Calculated properties

r²SCAN run on Li3PtH6 [P-3m1] finished: volume = 9.9 Å3/atom
GGA-PBE run on MoO2 [R3m] finished: volume = 13.7 Å3/atom [measured: MoO2 (P21/c): volume 10.83 Å³/atom (diffraction)]
GGA-PBE run on hcp Li, +3% [0001] uniaxial strain finished: volume = 20.7 Å3/atom [measured: unstrained Li (P63/mmc): volume 21.34 Å³/atom (78 K, diffraction)]
HSE run on RbScW2O8 [P-3m1] finished: volume = 19.1 Å3/atom
PET-OMAD-S (machine-learned potential) run on B2AlP2Sb [I-4m2] finished: volume = 16.3 Å3/atom
optB86b-vdW run on Zr2PCl2 [R-3m] finished: volume = 21.3 Å3/atom
HSE run on GeO2 [P-31m] finished: volume = 9.1 Å3/atom [measured: GeO2 (P42/mnm): volume 9.26 Å³/atom (diffraction)]
GGA-PBEsol run on delta-WN [P-6m2] finished: volume = 10.1 Å3/atom [measured: volume 10.23 Å³/atom (diffraction)]
GGA-PBEsol run on TaN [P63mc] finished: volume = 12.8 Å3/atom [measured: TaN (P6/mmm): volume 11.31 Å³/atom (diffraction)]
GGA-PBEsol run on TiRuAgGa [I-4m2] finished: volume = 14.8 Å3/atom
GGA-PBEsol run on CaAgAl2 [R-3m] finished: volume = 19.8 Å3/atom
r²SCAN+rVV10 run on Al(SCN)Cl2 [Pm] finished: volume = 20.2 Å3/atom
GGA-PBEsol run on D022 TaAl3 [I4/mmm] finished: volume = 15.6 Å3/atom [measured: volume 15.75 Å³/atom (293 K, diffraction)]
PET-OMAD-S (machine-learned potential) run on GaB3As4 [P-43m] finished: volume = 15.7 Å3/atom
GGA-PBEsol run on Ho2MgTiO6 [P21/c] finished: volume = 11.0 Å3/atom
r²SCAN run on CaY2Co [R3m] finished: volume = 30.0 Å3/atom
vdW-DF-cx run on BaGe2Cl6 [C2/m] finished: volume = 28.8 Å3/atom
r²SCAN run on CuPtPS2 [Cmc21] finished: volume = 16.6 Å3/atom
GGA-PBEsol run on Heusler TiNi2Sn, at a pressure of 6 GPa finished: volume = 13.3 Å3/atom [measured: TiNi2Sn (Fm-3m) at ambient pressure: volume 14.11 Å³/atom (diffraction)]
HSE06+D3 run on orthorhombic Bi2WO6 [Pca21] finished: volume = 13.3 Å3/atom [measured: volume 13.53 Å³/atom (296 K, diffraction)]
optB88-vdW run on stannite Cu2ZnGeSe4 [I-42m] finished: volume = 23.0 Å3/atom [measured: volume 21.73 Å³/atom (diffraction)]
HSE run on Lu(CN2)F [Pmmm] finished: volume = 16.4 Å3/atom
MEAM (force field) run on Pd, +1.2% [001] uniaxial strain finished: volume = 14.7 Å3/atom [measured: unstrained Pd (Fm-3m): volume 14.71 Å³/atom (diffraction)]
GGA-PBEsol run on NiAs-type NiSb, -3% [0001] uniaxial strain finished: volume = 16.6 Å3/atom [measured: unstrained NiSb (P63/mmc): volume 17.22 Å³/atom (diffraction)]
r²SCAN run on Ba2CaMoO6 [Fm-3m] finished: volume = 14.8 Å3/atom [measured: volume 14.71 Å³/atom (diffraction)]
r²SCAN run on tetragonal CrB finished: volume = 8.2 Å3/atom [measured: CrB (Cmcm): volume 8.55 Å³/atom (diffraction)]
GGA-PBE run on Mo2FeB [Cmcm] finished: volume = 11.9 Å3/atom
r²SCAN run on NiIr5Si2 [Fmm2] finished: volume = 13.3 Å3/atom
r²SCAN+U run on GdCrO4 [I41/amd] finished: volume = 13.6 Å3/atom [measured: volume 13.66 Å³/atom (diffraction)]
PET-MAD-S 1.6+D3(BJ) (machine-learned potential) run on NiSi3P4 [I-42m] finished: volume = 17.0 Å3/atom [measured: volume 17.22 Å³/atom (diffraction)]
r²SCAN run on Eu3Cr2O7 [I4/mmm] finished: volume = 12.0 Å3/atom
r²SCAN+rVV10 run on UNiSbN [P4/nmm] finished: volume = 16.9 Å3/atom